CaIrO3-type NaNiF3: calculated and measured properties

### Volume
| source | value | notes |
|---|---|---|
| measured | 11.26 Å³/atom | 293 K, diffraction |
| r²SCAN | 10.96 Å³/atom | calculated |
| r2SCAN+rVV10 | 10.78 Å³/atom | calculated |
| MACE-MPA-0 (machine-learned potential) | 11.74 Å³/atom | calculated |
| PBEsol | 11.06 Å³/atom | calculated |
| r2SCAN+U | 11.02 Å³/atom | calculated |
| PBE | 11.64 Å³/atom | calculated |